First-principles data

Sc3Ti3P2As3Sb [Cm]
functional: PBEsol+DMFT
Sommerfeld coefficient γ: 14.20 mJ/(mol K²)

Ir₄RuSc₆ [Immm]
functional: PBEsol+DMFT
Sommerfeld coefficient γ: 12.83 mJ/(mol K²)

NiPt₂Co [P2/m], +2.4% biaxial strain in the (001) plane
functional: PBEsol+DMFT
Sommerfeld coefficient γ: 145.00 mJ/(mol K²)

Ru₂AlSc [Fm3̄m]
functional: PBEsol+DMFT
Sommerfeld coefficient γ: 11.680 mJ/(mol K²)

AlTi₂N [R3̄m]
functional: PBEsol+DMFT
Sommerfeld coefficient γ: 5.492 mJ/(mol K²)
measured: AlTi2N (MAX phase, P63/mmc): Sommerfeld coefficient 5.92 mJ/(mol K²) (low-temperature heat capacity)

AlGaFe [I4mm], at 4 GPa
functional: PBEsol+DMFT
Sommerfeld coefficient γ: 1.260 mJ/(mol K²)

PdNi₃Ba₂P₈ [P4̄m2]
functional: PBEsol+DMFT
Sommerfeld coefficient γ: 11.89 mJ/(mol K²)

Fe6ZnSi [P-6m2]
functional: PBEsol+DMFT
Sommerfeld coefficient γ: 149.60 mJ/(mol K²)

Sn₂Ru₂Mg [P4/mbm]
functional: PBEsol+DMFT
Sommerfeld coefficient γ: 5.250 mJ/(mol K²)

Ni₅AsSe₂ [Fmmm]
functional: PBEsol+DMFT
Sommerfeld coefficient γ: 18.080 mJ/(mol K²)

Ni₂PdCo₃ [P4/mmm]
functional: PBEsol+DMFT
Sommerfeld coefficient γ: 158.82 mJ/(mol K²)

SnNi [P6₃/mmc]
functional: PBEsol+DMFT
Sommerfeld coefficient γ: 2.944 mJ/(mol K²)

Ni8N [Fm-3m]
functional: PBEsol+DMFT
Sommerfeld coefficient γ: 87.813 mJ/(mol K²)

Al₃Ru₂ [I4/mmm], -1% uniaxial strain along [100]
functional: PBEsol+DMFT
Sommerfeld coefficient γ: 3.035 mJ/(mol K²)

Al₃Ni₂Ru₃Ti₂ [P4mm]
functional: PBEsol+DMFT
Sommerfeld coefficient γ: 8.22 mJ/(mol K²)

In₃RhIr₂Zr₃ [P6̄2m]
functional: PBEsol+DMFT
Sommerfeld coefficient γ: 16.038 mJ/(mol K²)

FeGe2 [I4/mcm]
functional: PBEsol+DMFT
Sommerfeld coefficient γ: 33.09 mJ/(mol K²)

Nb₂PdSe₆ [C2/m]
functional: PBEsol+DMFT
Sommerfeld coefficient γ: 4.428 mJ/(mol K²)

In₅CoY [P4/mmm]
functional: PBEsol+DMFT
Sommerfeld coefficient γ: 6.559 mJ/(mol K²)

IrV [Pm3̄m]
functional: PBEsol+DMFT
Sommerfeld coefficient γ: 22.54 mJ/(mol K²)

TiBaH₄ [R3̄m]
functional: PBEsol+DMFT
Sommerfeld coefficient γ: 11.142 mJ/(mol K²)

Au₃AgPd₄V₄ [C2], -1% biaxial strain in the (001) plane
functional: PBEsol+DMFT
Sommerfeld coefficient γ: 36.49 mJ/(mol K²)

CuInTlCl₂Br₂ [I4mm]
functional: PBEsol+DMFT
Sommerfeld coefficient γ: 8.883 mJ/(mol K²)

Sn₆CoLa [P4/mmm], at 0.5 GPa
functional: PBEsol+DMFT
Sommerfeld coefficient γ: 18.832 mJ/(mol K²)

NbO₂ [Pa3̄]
functional: PBEsol+DMFT
Sommerfeld coefficient γ: 9.714 mJ/(mol K²)

SrPbCuO3 [C2/c]
functional: PBEsol+DMFT
Sommerfeld coefficient γ: 1.128 mJ/(mol K²)

Nb₄P₅ [I4/m], -1% biaxial strain in the (001) plane
functional: PBEsol+DMFT
Sommerfeld coefficient γ: 13.644 mJ/(mol K²)

Sc3CoRh2Pt6 [C2/m]
functional: PBEsol+DMFT
Sommerfeld coefficient γ: 53.60 mJ/(mol K²)

RuCaAs [P6̄m2]
functional: PBEsol+DMFT
Sommerfeld coefficient γ: 6.627 mJ/(mol K²)

2H-NbS₂ [P6₃/mmc]
functional: PBEsol+DMFT
Sommerfeld coefficient γ: 7.686 mJ/(mol K²)
measured: Sommerfeld coefficient 18.39 mJ/(mol K²) (below 10 K, from the heat capacity, on a polycrystal)

1T-TiTe2 [P-3m1]
functional: PBEsol+DMFT
Sommerfeld coefficient γ: 3.783 mJ/(mol K²)

VO2 [Pnnm], on the lattice of MnO2
functional: PBEsol+DMFT
Sommerfeld coefficient γ: 19.752 mJ/(mol K²)